[DFT-r2SCAN] CsCl-type PtSc: lattice constant a = 3.284 Å [observed: a = 3.268 Å (CsCl type)]
[DFT-r2SCAN] tetragonal CuPt₂Y in No. 123: lattice constant a = 4.128 Å, lattice constant c = 3.918 Å
[optB88-vdW] cubic double perovskite barium zinc tungstate: lattice constant a = 8.164 Å [observed: a = 8.118 Å (diffraction)]
[revPBE+D3] tetragonal bismuth oxyselenide (Bi₂O₂Se) in No. 139: lattice constant a = 3.881 Å, lattice constant c = 12.114 Å [observed: a = 3.88, c = 12.16 Å (tetragonal layered)]
[DFT-HSE06] Cd3Zn3S2Te4 in Cm: lattice constant a = 22.56 Å, lattice constant b = 4.314 Å, lattice constant c = 7.089 Å, density = 5.333 g/cm³, mean distance to the nearest neighbour = 2.550 Å, β of the conventional cell = 90.08 °
[DFT-r2SCAN] rhombohedral RhIr in No. 166: lattice constant a = 2.700 Å, lattice constant c = 13.26 Å, density = 17.56 g/cm³, mean distance to the nearest neighbour = 2.700 Å
[DFT-r2SCAN] orthorhombic Co₂Ru₄NbTa in No. 25: lattice constant a = 3.791 Å, lattice constant b = 3.815 Å, lattice constant c = 7.540 Å
[DFT-r2SCAN] monoclinic Fe₂K₂Rb₄O₅ in No. 8, Fe-site Al (site 1 of 2), 1 in 4: lattice constant a = 7.027 Å, lattice constant b = 11.47 Å, lattice constant c = 6.954 Å, mean distance from the doped site to its 3 nearest neighbours = 1.760 Å, change in volume per atom = 0.493 %
[DFT-HSE06] Sr4SSe3 in P4/mmm: lattice constant a = 4.397 Å, lattice constant c = 12.43 Å, density = 4.280 g/cm³, mean distance to the nearest neighbour = 3.076 Å
[r2SCAN+D3(BJ)] monoclinic ZrSe₂I₂ in No. 12, +2% biaxial strain in the (001) plane: lattice constant a = 7.443 Å, lattice constant b = 13.03 Å, lattice constant c = 7.449 Å, density = 4.953 g/cm³, mean distance to the nearest neighbour = 2.671 Å, shortest distance from Zr to its first shell of neighbours = 2.747 Å
[OFR2] monoclinic CuF2 in P21/c: lattice constant a = 3.337 Å, lattice constant b = 4.502 Å, lattice constant c = 5.271 Å, cell angle β = 120.47 degrees [observed: a = 3.302, b = 4.56, c = 5.352 Å (295 K, powder X-ray diffraction, on the paper's own axes)]
[DFT-PBEsol] Y5Pb3 in P63/mcm: lattice constant a = 8.949 Å, lattice constant c = 6.552 Å
[DFT-r2SCAN] rhombohedral ZnCd₃Se₂Te₂ in No. 160: lattice constant a = 4.406 Å, lattice constant c = 43.27 Å, density = 5.585 g/cm³, mean distance to the nearest neighbour = 2.657 Å
[DFT-r2SCAN] tetragonal GaInB₂N₄ in No. 121, -0.8% biaxial strain in the (110) plane: lattice constant a = 4.080 Å, lattice constant c = 8.764 Å, density = 5.968 g/cm³, mean distance to the nearest neighbour = 1.741 Å, shortest distance from Ga to its first shell of neighbours = 1.927 Å, longest distance from Ga to its first shell of neighbours = 1.933 Å
[DFT-r2SCAN] stannite CdCu₂SiTe₄ in No. 121, Cd-site Cr, 1 in 4: lattice constant a = 6.160 Å, lattice constant c = 11.71 Å, mean distance from the doped site to its 4 nearest neighbours = 2.735 Å, change in volume per atom = -0.816 %
[DFT-r2SCAN] orthorhombic AlGa₅N₆ in No. 25, Ga-site Ge (site 1 of 3), 1 in 20: lattice constant a = 3.171 Å, lattice constant b = 9.521 Å, lattice constant c = 4.486 Å, mean distance from the doped site to its 4 nearest neighbours = 1.890 Å, change in volume per atom = 0.665 %
[rVV10] NaYbP2S6 in P-1: lattice constant a = 6.943 Å, lattice constant b = 7.118 Å, lattice constant c = 9.169 Å, cell angle α = 87.52 degrees, cell angle β = 86.96 degrees, cell angle γ = 88.76 degrees
[r2SCANh] orthorhombic FeLa₄Sb₂Se₁₀ in No. 57: lattice constant a = 15.681 Å, lattice constant b = 7.983 Å, lattice constant c = 13.983 Å [observed: a = 15.596, b = 7.869, c = 13.96 Å (293 K, diffraction, on the paper's own axes)]
[DFT-HSE06] trigonal thallous nitrite (TlNO₂) in No. 152, +2.4% biaxial strain in the (0001) plane: lattice constant a = 5.822 Å, lattice constant c = 7.359 Å, density = 5.774 g/cm³, mean distance to the nearest neighbour = 1.671 Å, shortest distance from Tl to its first shell of neighbours = 2.927 Å, longest distance from Tl to its first shell of neighbours = 3.375 Å [observed: unstrained TlNO2 (CsCl type, Pm-3m): density = 5.7 g/cm³ (single crystal, displacement in xylene); unstrained TlNO2 (P3121): a = 5.549, c = 7.323 Å (neutron powder diffraction)]
[DFT-r2SCAN] LaPt2PdSi2 in C2/m, Ir substituting for Pt, 1 in 8: lattice constant a = 7.278 Å, lattice constant b = 4.203 Å, lattice constant c = 7.074 Å, mean distance from the doped site to its 7 nearest neighbours = 2.593 Å, change in volume per atom = -0.322 %
[DFT-r2SCAN] orthorhombic Ag₂PbGeO₄ in No. 23, at 4 GPa: lattice constant a = 5.853 Å, lattice constant b = 5.983 Å, lattice constant c = 6.515 Å, density = 8.146 g/cm³, mean distance to the nearest neighbour = 1.996 Å, shortest distance from Ag to its first shell of neighbours = 2.246 Å
[DFT-r2SCAN] tetragonal GaPd₁₄Mn in No. 123: lattice constant a = 5.525 Å, lattice constant c = 7.772 Å
[DFT-r2SCAN] Heusler AlCo₂Nb in No. 225, Nb-site Ag, 1 in 8: lattice constant a = 5.924 Å, mean distance from the doped site to its 8 nearest neighbours = 2.633 Å, change in volume per atom = -0.328 %
[DFT-PBEsol] tetragonal CrLi₂F₆ in No. 136: lattice constant a = 4.582 Å, lattice constant c = 8.843 Å
[r2SCAN+D3(BJ)] tungstenite (tungsten(IV) sulfide) in No. 194: lattice constant a = 3.169 Å, lattice constant c = 12.39 Å, density = 7.640 g/cm³, mean distance to the nearest neighbour = 2.405 Å, shortest distance from S to its first shell of neighbours = 2.405 Å, longest distance from S to its first shell of neighbours = 2.405 Å [observed: a = 3.154 Å (2H), density = 7.5 g/cm³ (tungstenite, hexagonal, 283 K)]
[DFT-r2SCAN] rhombohedral SnGe₄ in No. 160, -1.6% uniaxial strain along [0001]: lattice constant a = 4.160 Å, lattice constant c = 50.02 Å, density = 5.440 g/cm³, mean distance to the nearest neighbour = 2.490 Å, shortest distance from Sn to its first shell of neighbours = 2.579 Å, longest distance from Sn to its first shell of neighbours = 2.628 Å
[DFT-HSE06] BiMoN3 in Ama2, -1% uniaxial strain along [100]: lattice constant a = 3.724 Å, lattice constant b = 14.44 Å, lattice constant c = 5.731 Å, density = 7.474 g/cm³, mean distance to the nearest neighbour = 1.931 Å, shortest distance from N to its first shell of neighbours = 1.775 Å
[DFT-r2SCAN] zinc blende gallium monophosphide in No. 216: lattice constant a = 5.455 Å [observed: a = 5.45 Å (zincblende, table headed low temperature)]
[DFT-r2SCAN] zirconium trisulphide (ZrS₃), isolated sheet: lattice constant a = 3.649 Å, lattice constant b = 5.187 Å, height between the outermost atoms = 5.904 Å
[DFT-r2SCAN] monoclinic GaIn₃Sb₄ in No. 8, Sb-site S (site 6 of 8), 1 in 24: lattice constant a = 7.898 Å, lattice constant b = 4.557 Å, lattice constant c = 29.82 Å, mean distance from the doped site to its 4 nearest neighbours = 2.649 Å, change in volume per atom = -0.774 %
[DFT-PBEsol] monoclinic InAg₂Sr₂ in No. 15: lattice constant a = 10.55 Å, lattice constant b = 6.093 Å, lattice constant c = 8.734 Å, density = 6.159 g/cm³, mean distance to the nearest neighbour = 3.005 Å, β of the conventional cell = 103.7 °
[r2SCAN+D3(BJ)] triclinic C₆H₂B₂Cl₂O₄ in No. 2, at 4 GPa: lattice constant a = 4.073 Å, lattice constant b = 6.426 Å, lattice constant c = 7.021 Å, density = 2.249 g/cm³, mean distance to the nearest neighbour = 1.343 Å, shortest distance from B to its first shell of neighbours = 1.376 Å [observed: C6H2B2Cl2O4 (P-1): a = 4.411, b = 6.761, c = 7.515 Å (100 K, diffraction, on the paper's own axes)]